First-principles data

compound & symmetry & case & functional & remark & result & observed \\
\hline
rutile RuO$_{2}$ & - & at 3 gigapascals & PBE & - & electronic density of states near the Fermi level (within about 0.2 eV) 0.573 states/eV per atom & - \\
AgCuSn2 & P-3m1 & - & PBE & - & electronic density of states near the Fermi level (within about 0.2 eV) 0.359 states/eV per atom; avg. Fermi velocity v$_{F}$ 10.25 10⁵ m/s & - \\
Ti2NbRu3 & P4/mmm & - & vdW-DF-cx & - & electronic density of states near the Fermi level (within about 0.2 eV) 0.542 states/eV per atom & - \\
trigonal TaWCSi & P3m1 & - & LDA & - & electronic density of states near the Fermi level (within about 0.2 eV) 0.596 states/eV per atom; avg. Fermi velocity v$_{F}$ 3.282 10⁵ m/s & - \\
CaP6 & Pm-3m & - & PBEsol & - & electronic density of states near the Fermi level (within about 0.2 eV) 0.457 states/eV per atom & - \\
alpha-Ta$_{2}$C & - & at 6 gigapascals & r²SCAN & - & electronic density of states near the Fermi level (within about 0.2 eV) 0.215 states/eV per atom; avg. Fermi velocity v$_{F}$ 5.025 10⁵ m/s; orientationally averaged unscreened plasma frequency 3.884 eV; ω$_{p}$ (basal plane) 3.744 eV; product of resistivity and electron mean free path, averaged over directions 21.96 10⁻¹⁶ Ω m²; resistivity–mean free path product in the basal plane 23.52 10⁻¹⁶ Ω m² & - \\
AlB2-type YB2 & P6/mmm & at 12 GPa & PBEsol & - & electronic density of states near the Fermi level (within about 0.2 eV) 0.350 states/eV per atom; avg. Fermi velocity v$_{F}$ 5.716 10⁵ m/s; shear modulus (VRH average) 183.8 GPa; VRH-averaged elastic modulus E 429.0 GPa; elastic constant C$_{11}$ 445.6 GPa; elastic constant C$_{12}$ 65.09 GPa & - \\
hexagonal TiWC$_{2}$ & P$\bar{6}$m2 & in the unit cell of WMoC$_{2}$ & PBE & - & electronic density of states near the Fermi level (within about 0.2 eV) 0.703 states/eV per atom; avg. Fermi velocity v$_{F}$ 2.659 10⁵ m/s & - \\
cubic AlAg$_{2}$Li & Fm$\bar{3}$m & - & r²SCAN & - & electronic density of states near the Fermi level (within about 0.2 eV) 0.259 states/eV per atom; avg. Fermi velocity v$_{F}$ 12.74 10⁵ m/s & - \\
fluorite-type NbH$_{2}$ & Fm$\bar{3}$m & uniaxially strained by -2.4% along [001] & PBEsol & - & electronic density of states near the Fermi level (within about 0.2 eV) 0.323 states/eV per atom; avg. Fermi velocity v$_{F}$ 5.518 10⁵ m/s; orientationally averaged unscreened plasma frequency 6.038 eV; ω$_{p}$ (basal plane) 6.187 eV; ħω_p,c 5.730 eV; product of resistivity and electron mean free path, averaged over directions 8.057 10⁻¹⁶ Ω m² & - \\
trigonal ScYTi$_{2}$O$_{6}$ & P3m1 & - & PBE & - & electronic density of states near the Fermi level (within about 0.2 eV) 0.409 states/eV per atom; spin polarisation in the vicinity of the Fermi level 93.25 %; largest atomic spin magnetic moment 0.910 Bohr magnetons & - \\
tetragonal PdRuZrSi$_{2}$ & I$\bar{4}$m2 & - & PBE & - & electronic density of states near the Fermi level (within about 0.2 eV) 0.439 states/eV per atom; orientationally averaged unscreened plasma frequency 4.711 eV; ω$_{p}$ (basal plane) 4.055 eV; ħω_p,c 5.806 eV; product of resistivity and electron mean free path, averaged over directions 12.80 10⁻¹⁶ Ω m²; resistivity–mean free path product in the basal plane 16.33 10⁻¹⁶ Ω m² & - \\
ZrTe & P-6m2 & - & PBEsol & doubtful & electronic density of states near the Fermi level (within about 0.2 eV) 0.147 states/eV per atom & - \\
cubic AlCo$_{2}$V & Fm$\bar{3}$m & - & LDA & - & electronic density of states near the Fermi level (within about 0.2 eV) 0.568 states/eV per atom; avg. Fermi velocity v$_{F}$ 2.314 10⁵ m/s; spin polarisation in the vicinity of the Fermi level 71.04 %; largest atomic spin magnetic moment 0.855 Bohr magnetons & ordered moment 0.92 μB (for Co) \\
trigonal RePbSe$_{4}$ & P3m1 & at 1.5 gigapascals & LDA & - & electronic density of states near the Fermi level (within about 0.2 eV) 0.858 states/eV per atom; spin polarisation in the vicinity of the Fermi level 6.62 %; largest atomic spin magnetic moment 0.351 Bohr magnetons & - \\
hexagonal ordered Zr$_{0.5}$Ti$_{0.5}$N & P$\bar{6}$m2 & - & LDA & - & electronic density of states near the Fermi level (within about 0.2 eV) 0.265 states/eV per atom; avg. Fermi velocity v$_{F}$ 4.373 10⁵ m/s & - \\
tetragonal NbTi$_{2}$N$_{3}$ & I4/mmm & - & PBE & - & electronic density of states near the Fermi level (within about 0.2 eV) 0.443 states/eV per atom & - \\
α-Zr & P63/mmc & - & r²SCAN & - & electronic density of states near the Fermi level (within about 0.2 eV) 0.840 states/eV per atom; orientationally averaged unscreened plasma frequency 4.032 eV; ω$_{p}$ (basal plane) 3.907 eV; ħω_p,c 4.270 eV; product of resistivity and electron mean free path, averaged over directions 14.73 10⁻¹⁶ Ω m²; resistivity–mean free path product in the basal plane 16.66 10⁻¹⁶ Ω m² & - \\
B2 CuY & - & - & AM05 & - & electronic density of states near the Fermi level (within about 0.2 eV) 0.576 states/eV per atom; avg. Fermi velocity v$_{F}$ 5.895 10⁵ m/s; orientationally averaged unscreened plasma frequency 5.294 eV; product of resistivity and electron mean free path, averaged over directions 10.96 10⁻¹⁶ Ω m² & - \\
tetragonal MoVNb & I4mm & - & RPBE & - & electronic density of states near the Fermi level (within about 0.2 eV) 1.071 states/eV per atom; avg. Fermi velocity v$_{F}$ 4.151 10⁵ m/s & - \\
WCu & P4/nmm & - & LDA & - & electronic density of states near the Fermi level (within about 0.2 eV) 0.506 states/eV per atom; avg. Fermi velocity v$_{F}$ 4.108 10⁵ m/s & - \\
fluorite-type In$_{2}$Au & - & at 3 gigapascals & LAK & - & electronic density of states near the Fermi level (within about 0.2 eV) 0.274 states/eV per atom; avg. Fermi velocity v$_{F}$ 13.38 10⁵ m/s & - \\
Rb & Im-3m & - & r²SCAN & - & electronic density of states near the Fermi level (within about 0.2 eV) 0.826 states/eV per atom; avg. Fermi velocity v$_{F}$ 8.181 10⁵ m/s; orientationally averaged unscreened plasma frequency 3.809 eV; product of resistivity and electron mean free path, averaged over directions 26.63 10⁻¹⁶ Ω m² & plasma energy 3.65 eV (from optical plasma edge, core polarisation neglected) \\
cubic AlPdLi$_{2}$ & F$\bar{4}$3m & - & LDA & - & electronic density of states near the Fermi level (within about 0.2 eV) 0.358 states/eV per atom; avg. Fermi velocity v$_{F}$ 8.599 10⁵ m/s; shear modulus (VRH average) 35.62 GPa; VRH-averaged elastic modulus E 93.21 GPa; elastic constant C$_{11}$ 104.2 GPa; elastic constant C$_{12}$ 69.64 GPa & - \\